{"formula": "LaFe2Sn", "sg": "P63/mmc", "xc": "LDA", "volume [Å^3/atom]": 20}
{"formula": "Zr2Ni3", "sg": "Cmce", "xc": "r2SCAN+rVV10", "volume [Å^3/atom]": 15}
{"formula": "Co4AlIn2Ge", "sg": "Pmmm", "xc": "r²SCAN", "volume [Å^3/atom]": 13}
{"formula": "Ti4Si3Pt", "sg": "Cmmm", "xc": "r²SCAN", "volume [Å^3/atom]": 14}
{"formula": "Rb3Cu2ZnF9", "sg": "Cmcm", "xc": "r²SCAN", "volume [Å^3/atom]": 14}
{"formula": "TbGa2", "sg": "P6/mmm", "xc": "r²SCAN", "volume [Å^3/atom]": 21, "experiment": "volume = 20.25 Å³/atom (diffraction)"}
{"formula": "Zn13Al16", "sg": "I-43m", "xc": "r²SCAN", "volume [Å^3/atom]": 16}
{"formula": "Co4Ni3", "sg": "P63/m", "xc": "r²SCAN", "volume [Å^3/atom]": 11}
{"formula": "columbite-type nickel(II) metavanadate", "xc": "r2SCAN+U", "volume [Å^3/atom]": 10, "experiment": "NiV2O6 (P-1): volume = 10.88 Å³/atom (diffraction)"}
{"formula": "Hf2MoSe2Te4", "sg": "P3m1", "xc": "rev-vdW-DF2", "volume [Å^3/atom]": 27}
{"formula": "In2Al5Sb7", "sg": "R3m", "xc": "r2SCAN0+SOC", "volume [Å^3/atom]": 30}
{"formula": "In3Al3As4Sb2", "sg": "Cm", "xc": "r²SCAN", "volume [Å^3/atom]": 28}
{"formula": "PbRu2S6", "sg": "P-31m", "xc": "SevenNet-l3i5 (machine-learned potential)", "volume [Å^3/atom]": 19}
{"formula": "Y4LaSb5", "sg": "I4/m", "xc": "PBEsol", "volume [Å^3/atom]": 30}
{"formula": "CdCN2", "sg": "I-4m2", "xc": "rev-vdW-DF2", "volume [Å^3/atom]": 17, "experiment": "CdCN2 (R-3m): volume = 13.10 Å³/atom (diffraction)"}
{"formula": "AuZn3", "sg": "P63/mmc", "xc": "r²SCAN", "volume [Å^3/atom]": 15, "experiment": "AuZn3 (Pm-3n): volume = 15.43 Å³/atom (diffraction)"}
{"formula": "Bi2NiHfO6", "sg": "P21/c", "xc": "r2SCAN+U", "volume [Å^3/atom]": 13}
{"formula": "K4IBrCl2F4", "sg": "Amm2", "case": "(001) in-plane biaxial strain of -3%", "xc": "r²SCAN", "volume [Å^3/atom]": 24}
{"formula": "Cs2SrF4", "sg": "I4/mmm", "case": "(001) in-plane biaxial strain of +1%", "xc": "HISS+SOC", "volume [Å^3/atom]": 24}
{"formula": "BaCa2NP", "sg": "P4/mmm", "case": "at 4.5 GPa", "xc": "PBEsol", "volume [Å^3/atom]": 22}
{"formula": "indium sesquioxide (In2O3)", "sg": "P63mc", "case": "pressure: 12 GPa", "xc": "r²SCAN", "volume [Å^3/atom]": 12, "experiment": "In2O3 (R-3c) at ambient pressure: volume = 12.61 Å³/atom (diffraction)"}
{"formula": "PdSi6", "sg": "P21/m", "xc": "r²SCAN", "volume [Å^3/atom]": 19}
{"formula": "ordered MoGe0.5Si1.5", "sg": "Cm", "xc": "PBEsol", "volume [Å^3/atom]": 14}
{"formula": "Cs2NaYbI6", "sg": "Fm-3m", "xc": "SevenNet-0 (machine-learned potential)", "volume [Å^3/atom]": 49}